Simulation summary

Ta2WFe (P4/mmm, No. 123) (treated as non-magnetic) was studied in r²SCAN (remark: doubtful: it includes the strain energy of another functional's geometry), where its energy relative to the ferromagnetic start equals 239.8 meV per Fe atom.

Measurements on NiFeCrO4 (inverse spinel, Fd-3m) find a Curie temperature of 325 °C. Within r²SCAN, NiFeCrO4 spinel (P4_122, No. 91) is found to have a Curie temperature of 504 K, a mean field temperature of 657 K, a Curie Weiss temperature of -616 K and a magnon bandwidth of 158 meV.

Within r²SCAN, LaEr3S6 (P2_1/m, No. 11) (600 K) is found to have a lattice thermal conductivity within one 100 nm grain (a) of 1.1 W/(m K), a lattice thermal conductivity within one 100 nm grain (b) of 1.8 W/(m K) and a lattice thermal conductivity within one 100 nm grain (c) of 1.4 W/(m K).

diamond cubic Si (Fd-3m) was studied in r²SCAN+rVV10, where its energy of formation equals 0.00 eV per atom.

Sc2AlN3 (I4/mmm, No. 139) was studied in GW (G0W0@r²SCAN), where its calculated band gap equals 1.39 eV.

Within r²SCAN with HSE06 band edges, a Co interstitial in ZB gallium arsenide (at the chemical potential limit most favorable to the defect) (remark: further charges may be stable) is found to have a formation energy with Fermi level at valence band top (charge +2) of 1.82 eV, a formation energy with Fermi level at valence band top (charge +1) of 1.25 eV and a formation energy with Fermi level at valence band top (charge -1) of 4.39 eV.

Within SevenNet-l3i5 (machine-learned potential), NbTaMo4 (Cmm2, No. 35) is found to have a lowest optical phonon at the zone centre (negative if imaginary) of 37.65 cm⁻¹.

Within r²SCAN+rVV10, MoAt3 (P6_3/mcm, No. 193) is found to have a mean electron mass of 1.00 electron masses.

Within r²SCAN+rVV10, glassy C0.63B0.32H0.05 (ρ = 2.732 g/cm³) (remark: a learned potential made the glass; the glass is under strong stress; this method failed its lab check; its conductivities tend to be low) is found to have a Allen-Feldman thermal conductivity at 300 K of 1.93 W/(m K) and a thermal diffusivity at 300 K of 0.830 mm²/s.

Within SevenNet-l3i5+D3(BJ) (machine-learned potential), a 2D slab of SnPtO4 (C2/m, No. 12) (thickness of 3 layers) is found to have a cleavage energy of 0.43 J/m².

Within vdW-DF-cx, La3Pd2Sn4 (C2/m, No. 12) (remark: doubtful: it includes the strain energy of another functional's geometry) is found to have an energy of formation of -0.84 eV per atom.

Within HSE06, SrEu2NpO6 (C2/m, No. 12) is found to have a calculated band gap of 0.13 eV.

BaCaAg2As2 (P-3m1, No. 164) was studied in r²SCAN+rVV10 shifted to the HSE06 gap, where its calculated onset above band gap equals 0.03 eV, its onset of direct absorption at 10 per μm equals 1.78 eV, its direct absorption at 589 nm equals 22 per μm and its efficiency of an ideal solar cell 0.5 μm thick by direct absorption equals 17.4 %.

Within r²SCAN+rVV10 shifted to the HSE06 gap, CsAuI2 (C2/m) is found to have a refractive index at long wavelengths of 2.00, an electronic permittivity of 4.01, a refractive index at 589 nm of 2.07, a birefringence at long wavelengths of 0.317, a birefringence at 589 nm of 0.360 and a Abbe number of 20.

CdSnSe2 (P4/mmm) was studied in WC, where its density of states within about 0.2 eV of the Fermi level equals 0.192 states/eV per atom.

The (331) surface of BeWO4 (F-43m) was studied in r²SCAN, where its surface energy equals 0.48 J/m².

ilmenite TiSnO3 was studied in r²SCAN+rVV10, where its shear modulus equals 30 GPa and its Young's modulus equals 73 GPa.

Experimentally, NaUO4 (R-3m) has a volume of 13.28 Å³/atom (diffraction). NaUO4 (R-3m) was studied in SevenNet-l3i5 (machine-learned potential), where its volume equals 13.9 Å³ per atom.

Within r²SCAN, LaPdAlN (P4/nmm) is found to have a quadrupole coupling size (Al) of 13.9 MHz, a highest NQR line (Al) of 4.16 MHz, a field gradient Vzz (N) of -2.27 ×10²¹ V/m², a field gradient's asymmetry (N) of 0.00, a quadrupole coupling size (N) of 1.12 MHz and a highest NQR line (N) of 0.843 MHz.

Within r²SCAN, antiperovskite Mn3ZnN is found to have a plasma frequency of 1.95 eV, a rms Fermi velocity of 2.18 ×10⁵ m/s and a resistivity times mean free path of 29.9 ×10⁻¹⁶ Ω m².

Cs2PdAu2(010) surface (Cmce, No. 64) (slab: large) was studied in RPBE (remark: relaxed again to a b axis 10% longer than its try's), where its adsorption energy of H by RPBE equals 0.18 eV.

A Zn vacancy in 8H-zinc sulfide (2b site at fractional coordinates 1/3, 2/3, 0.12, optimal growth conditions for forming this defect) was studied in r²SCAN with HSE06 band edges (remark: further charges may be stable), where its formation energy with Fermi level in mid gap equals 1.10 eV.

La6Ag2CN (P2_1/c, No. 14) was studied in r²SCAN, where its mean Bader basin volume (La) equals 26.0 Å³, its mean Bader basin volume (Ag) equals 38.5 Å³, its mean Bader basin volume (C) equals 18.7 Å³ and its mean Bader basin volume (N) equals 16.4 Å³.

Within r²SCAN+rVV10, the P2_1/m V2O5 (001)/P-3m1 Ge2Sb2Te5 (0001) interface is found to have a work of separation of 0.37 J/m², a shortest distance across of 2.90 Å and an interface dipole of 2.57 eV.

An Y vacancy in yttrium oxyfluoride (Pnma, No. 62) (at the chemical potential limit most favorable to the defect) was studied in r²SCAN with HSE06 band edges (remark: further charges may be stable), where its formation energy with Fermi level at valence band top (charge -3) equals 11.69 eV.

AgZn2InSe4(101) surface (I-42m, No. 121) was studied in r²SCAN+rVV10, where its surface energy equals 0.56 J/m².

Within r²SCAN, SrAg2V4O12 (P4/nbm, No. 125) is found to have an elastic constant (C11) of 92.7 GPa, an elastic constant (C12) of 47.3 GPa, an elastic constant (C13) of 45.9 GPa, an elastic constant (C33) of 75.7 GPa, an elastic constant (C44) of 24.0 GPa and an elastic constant (C66) of 23.0 GPa.

Sc3Se4(110) surface (Cmmm, No. 65) (a half layer of Sc termination above 2 Se) was studied in r²SCAN, where its work function equals 2.37 eV.

Mg2ZrS4 (Cmcm, No. 63) was studied in HSE06, where its calculated least direct gap equals 1.36 eV and its calculated band gap with spin-orbit coupling equals 1.08 eV.

Within rVV10, WTiSe3Te (P3m1, No. 156) (-4.5% isotropic strain within the (0001) plane) is found to have a lowest optical phonon at the zone centre (negative if imaginary) of 13.86 cm⁻¹.

the P6_3/mmc C (0001)/R-3m Ba3P2O8 (0001) interface was studied in r²SCAN+rVV10, where its shortest distance across equals 3.18 Å and its interface dipole equals 0.0167 eV.

Pr2InGe2 (P4/mbm) was studied in r²SCAN, where its elastic constant (C11) equals 90.4 GPa, its elastic constant (C12) equals 43.0 GPa, its elastic constant (C13) equals 52.6 GPa, its elastic constant (C33) equals 125 GPa, its elastic constant (C44) equals 53.5 GPa and its elastic constant (C66) equals 35.1 GPa.